{"compound": "Se", "space_group": "C222_1", "method": "r2SCAN+rVV10", "energy above hull [meV/atom]": 39, "cohesive energy [eV/atom]": 2.66, "density [g/cm³]": 4.49, "observed": "Se (P3121): cohesive energy 56.7 kcal/mol, or 2.46 eV per atom; Se (α, blue, hexagonal, P3121): density 4.79 g/cm³ (293 K)"}
{"compound": "ordered Ga1.5Al0.5O3", "space_group": "R-3", "method": "r2SCAN", "elastic constant (C11) [GPa]": 431, "elastic constant (C12) [GPa]": 182, "elastic constant (C13) [GPa]": 134, "elastic constant (C33) [GPa]": 404, "elastic constant (C44) [GPa]": 96.9, "elastic constant (C14) [GPa]": -20.9}
{"compound": "Zn2Si2SbAs3", "space_group": "C2", "system": "V_As, Wyckoff position 4c at (0.25, 0.27, 0.74)", "method": "r2SCAN with HSE06 band edges", "remark": "further charges may be stable", "transition level above valence band (+1/-1) [eV]": 0.43, "transition level below conduction band (+1/-1) [eV]": 0.95, "transition level above valence band (-1/-2) [eV]": 1.03, "transition level below conduction band (-1/-2) [eV]": 0.35}
{"compound": "TiCr2AlC2", "space_group": "P6_3/mmc", "system": "under 5 GPa pressure", "method": "HSE06", "magnetic moment [μB per atom]": 0.72}
{"compound": "Nb3CuAu2Zn6", "space_group": "Cmmm", "method": "vdW-DF-cx", "volume [Å³ per atom]": 15.1}
{"compound": "C22H30MgO10", "space_group": "P-1", "method": "HSE06", "computed least direct gap [eV]": 4.47, "computed band gap with spin-orbit coupling [eV]": 4.47}
{"compound": "YZnAsO", "space_group": "P4/nmm", "method": "r2SCAN", "shear modulus [GPa]": 38.9, "Young's modulus [GPa]": 101, "Poisson ratio": 0.30, "density [g/cm³]": 5.91, "hydrostatic bulk modulus [GPa]": 81.2, "universal anisotropy index": 1.5}
{"compound": "ordered Ge0.8Si0.2", "space_group": "R3m", "method": "HSE06", "computed band gap [eV]": 0.96, "observed": "Ge0.8Si0.2 (diamond, random alloy, Fd-3m): band gap 0.85 eV (300 K)"}
{"compound": "Hf2ZrNiPd3As4", "space_group": "Pm", "method": "r2SCAN", "mean Bader basin volume (Hf) [Å³]": 13.8, "mean Bader basin volume (Zr) [Å³]": 13.8, "mean Bader basin volume (Ni) [Å³]": 13.6, "mean Bader basin volume (Pd) [Å³]": 18.3, "mean Bader basin volume (As) [Å³]": 20.9}
{"compound": "Sr2Au2Sn", "space_group": "Immm", "method": "r2SCAN", "absorption of a small sphere in water (400 to 700 nm) [μm²/μm³]": 27, "absorption of a small sphere in water (700 to 1350 nm) [μm²/μm³]": 4.0}
{"compound": "RbUNbO6", "space_group": "Imma", "method": "r2SCAN", "volume [Å³ per atom]": 17.4}
{"compound": "HfV3Si2C6", "space_group": "P3m1", "method": "r2SCAN", "lowest optical phonon at the zone centre (negative if imaginary) [cm⁻¹]": 48.01}
{"compound": "V5S6", "space_group": "P-31c", "method": "r2SCAN", "vibrational free energy (50 K) [meV/atom]": 46, "vibrational free energy (100 K) [meV/atom]": 44, "vibrational free energy (200 K) [meV/atom]": 33, "vibrational free energy (298 K) [meV/atom]": 13, "vibrational free energy (600 K) [meV/atom]": -90, "vibrational free energy (1000 K) [meV/atom]": -285}
{"compound": "Ga4PAsSb2", "space_group": "Cm", "system": "Se substituting for P (site 1 of 2), 1 in 4", "method": "HSE06", "computed widest gap near the Fermi level [eV]": 0.734, "computed gap between filled and empty levels [eV]": 0.000}
{"compound": "AgMg(CO3)2", "space_group": "P-1", "system": "600 K", "method": "r2SCAN", "median speed (heat carriers along the worst direction) [km/s]": 1.8, "median lifetime (heat carriers along the worst direction) [ps]": 3.4}
{"compound": "Sc3WN5", "space_group": "P-1", "method": "r2SCAN", "density [g/cm³]": 5.93, "cohesive energy [eV/atom]": 6.44}
{"compound": "Ca2LaNbO6", "space_group": "Pc", "method": "r2SCAN", "rms displacement at 298 K (Ca, a) [Å]": 0.085, "rms displacement at 298 K (Ca, b) [Å]": 0.079, "rms displacement at 298 K (Ca, c) [Å]": 0.093, "rms displacement at 298 K (La, a) [Å]": 0.084, "rms displacement at 298 K (La, b) [Å]": 0.079, "rms displacement at 298 K (La, c) [Å]": 0.084}
{"compound": "Sr2Pd4Ga3Al", "space_group": "P-4m2", "method": "r2SCAN", "mean Bader basin volume (Sr) [Å³]": 18.4, "mean Bader basin volume (Pd) [Å³]": 24.9, "mean Bader basin volume (Ga) [Å³]": 17.2, "mean Bader basin volume (Al) [Å³]": 11.5}
{"compound": "NiPt2O6", "space_group": "P-31m", "method": "r2SCAN+U", "electrons per atom (filled shells, Ni 3d)": 8.1, "band centre from the Fermi level (filled shells, Ni 3d) [eV]": -3.25, "electrons per atom (filled shells, Pt 5d)": 7.4, "band centre from the Fermi level (filled shells, Pt 5d) [eV]": -4.54, "electrons per atom (filled shells, O 2p)": 4.8, "band centre from the Fermi level (filled shells, O 2p) [eV]": -3.96}
{"compound": "Ag3ZrS4", "space_group": "P-43m", "method": "r2SCAN+rVV10", "remark": "metallic, and in good metals electrons carry most of the heat", "bulk over shear modulus": 3.13, "longitudinal sound speed [km/s]": 3.05, "transverse sound speed [km/s]": 1.44, "mean sound speed [km/s]": 1.62, "Debye temperature [K]": 160, "minimum lattice thermal conductivity [W/(m K)]": 0.36}
{"compound": "CuTaO3", "space_group": "R-3", "method": "r2SCAN with spin–orbit coupling", "remark": "The undoped crystal's own electrons and holes change the coefficient by 10 μV/K or more up to 10¹⁸ per cm³ at 900 K, and the second set's often at heavier doping and lower temperature too. Those values hang on the gap, and on giving electrons and holes the same relaxation time. r2SCAN usually makes a gap too narrow. HSE06 gives these bands a gap of 2.93 eV; The holes are so heavy that they may hop rather than move in bands, which the calculation assumes", "undoped Seebeck coefficient (900 K) [μV/K]": -708}
{"compound": "CaMgLaAg", "space_group": "P4mm", "method": "OFR2", "density of states within about 0.4 eV of the Fermi level [states/eV per atom]": 0.877}
{"compound": "Ca3Au3Zn8", "space_group": "Immm", "method": "r2SCAN", "computed band gap [eV]": 0.00}
{"compound": "ordered Hf0.8Zr0.2Fe", "space_group": "P4/mmm", "method": "MS-PBEl", "remark": "doubtful: it includes the strain energy of another functional's geometry", "formation energy [eV per atom]": -0.34}